{"compound": "monoclinic Nb₃SnGe₅", "space_group": "#5", "method": "DFT-HSE06", "density of states within about 0.2 eV of the Fermi level [states/eV per atom]": 0.344}
{"compound": "(100)-oriented tetragonal CoPdP surface", "space_group": "#129", "system": "d_slab = 3.6 Å", "method": "DFT-HSE06", "remark": "doubtful", "density of states within about 0.2 eV of the Fermi level [states/eV per atom]": 0.329}
{"compound": "monoclinic IrCu₂Al", "space_group": "#10", "method": "HSEsol", "density of states within about 0.2 eV of the Fermi level [states/eV per atom]": 0.270, "mean Fermi velocity [10⁵ m/s]": 7.946}
{"compound": "NbPt3", "space_group": "Pmmn", "system": "+0.5% biaxial strain in the (100) plane", "method": "DFT-r2SCAN", "density of states within about 0.2 eV of the Fermi level [states/eV per atom]": 0.560, "energy relative to the unstrained cell [meV/atom]": 1.098, "mean in-plane stress, positive in tension [GPa]": 2.271}
{"compound": "rhombohedral Co₃Ni₂Cu₂", "space_group": "#160", "system": "at 9 GPa", "method": "MS-B86bl", "density of states within about 0.2 eV of the Fermi level [states/eV per atom]": 0.729, "spin polarisation near the Fermi level [%]": -59.71, "largest spin moment on one atom [μB]": 1.791}
{"compound": "tetragonal LaNi₂Si₂", "space_group": "#139", "method": "vdW-DF-cx", "density of states within about 0.2 eV of the Fermi level [states/eV per atom]": 0.790}
{"compound": "rhombohedral Sn₃Zn₂Te₅", "space_group": "#166", "system": "at 2 GPa", "method": "DFT-r2SCAN", "density of states within about 0.2 eV of the Fermi level [states/eV per atom]": 0.155}
{"compound": "YZn3Al2", "space_group": "Cmmm", "method": "DFT-r2SCAN", "density of states within about 0.2 eV of the Fermi level [states/eV per atom]": 0.427}
{"compound": "(001)-oriented tetragonal HfNbSn surface", "space_group": "#139", "system": "d_slab = 7.6 Å", "method": "DFT-HSE06", "density of states within about 0.2 eV of the Fermi level [states/eV per atom]": 0.469}
{"compound": "tetragonal UPtGa₅", "space_group": "#123", "method": "HSEsol", "remark": "doubtful: the cells may be in different spin or electronic states, so their differences needn't come from the stated change", "density of states within about 0.2 eV of the Fermi level [states/eV per atom]": 0.281}
{"compound": "cubic VZn₃", "space_group": "#221", "method": "DFT (LDA)", "density of states within about 0.2 eV of the Fermi level [states/eV per atom]": 0.459, "mean Fermi velocity [10⁵ m/s]": 3.815, "shear modulus (Hill average) [GPa]": 80.49, "Young's modulus (Hill average) [GPa]": 204.8, "elastic constant C11 [GPa]": 221.9, "elastic constant C12 [GPa]": 113.8}
{"compound": "C15 NbCr₂", "system": "-1.2% [110] uniaxial strain", "method": "TASK", "density of states within about 0.2 eV of the Fermi level [states/eV per atom]": 0.940}
{"compound": "(110)-oriented tetragonal Mg₄ScRh₅ surface", "space_group": "#123", "system": "d_slab = 8.8 Å", "method": "rMS-RPBEl", "density of states within about 0.2 eV of the Fermi level [states/eV per atom]": 0.611}
{"compound": "Ag2CuAlTe4", "space_group": "I-4", "method": "TM", "density of states within about 0.2 eV of the Fermi level [states/eV per atom]": 0.704}
{"compound": "rhombohedral In₂CoNiBi₂", "space_group": "#160", "system": "at the lattice parameters of In₂CoNiSb₂", "method": "vdW-DF-cx", "density of states within about 0.2 eV of the Fermi level [states/eV per atom]": 0.435}
{"compound": "tetragonal USiS", "space_group": "#129", "method": "TM", "density of states within about 0.2 eV of the Fermi level [states/eV per atom]": 1.184, "spin polarisation near the Fermi level [%]": 70.35, "largest spin moment on one atom [μB]": 1.690}
{"compound": "tetragonal CaFe₂Si₂", "space_group": "#139", "system": "-1% [001] uniaxial strain", "method": "DFT-r2SCAN", "density of states within about 0.2 eV of the Fermi level [states/eV per atom]": 0.440, "spin polarisation near the Fermi level [%]": 39.15, "largest spin moment on one atom [μB]": 2.271}
{"compound": "C15 ZrFe₂", "system": "-1.5% (001) biaxial strain, out-of-plane dimension fixed", "method": "AM05", "density of states within about 0.2 eV of the Fermi level [states/eV per atom]": 0.985, "spin polarisation near the Fermi level [%]": -14.29, "largest spin moment on one atom [μB]": 1.608, "expt.": "ZrFe2 (Fd-3m): ordered moment 2.11 μB (for Fe, leaving out a diffuse negative magnetisation, at 4.2 K, by polarised neutron diffraction, on a single crystal)"}
{"compound": "Ti5Ga3", "space_group": "Cmmm", "method": "rSCAN", "density of states within about 0.2 eV of the Fermi level [states/eV per atom]": 0.863}
{"compound": "tetragonal CaMgNiGa₂", "space_group": "#123", "method": "DFT (LDA)", "density of states within about 0.2 eV of the Fermi level [states/eV per atom]": 0.515}
{"compound": "CaLa2Zn", "space_group": "P4/mmm", "system": "-1.6% biaxial strain in the (100) plane", "method": "r2SCAN+SOC", "density of states within about 0.2 eV of the Fermi level [states/eV per atom]": 1.045, "energy relative to the unstrained cell [meV/atom]": 2.048, "mean in-plane stress, positive in tension [GPa]": -0.618}
{"compound": "cubic TiCo", "space_group": "#221", "system": "-1.2% [111] uniaxial strain", "method": "BEEF-vdW", "density of states within about 0.2 eV of the Fermi level [states/eV per atom]": 0.947, "mean Fermi velocity [10⁵ m/s]": 3.350, "spin polarisation near the Fermi level [%]": 45.64, "largest spin moment on one atom [μB]": 0.974, "magnetocrystalline anisotropy (positive for an easy axis) [meV/atom]": 0.000, "magnetocrystalline anisotropy per volume (positive for an easy axis) [MJ/m³]": -0.002}
{"compound": "Zr₅Ga₃", "system": "(101) thin film, thickness ~7 Å, In replacing the outermost Ga atoms", "method": "DFT (LDA)", "density of states within about 0.2 eV of the Fermi level [states/eV per atom]": 1.201}
{"compound": "In3Al2P2Sb3", "space_group": "R3m", "system": "on the lattice of Ga3Al2P2Sb3", "method": "r2SCAN+SOC", "density of states within about 0.2 eV of the Fermi level [states/eV per atom]": 0.091}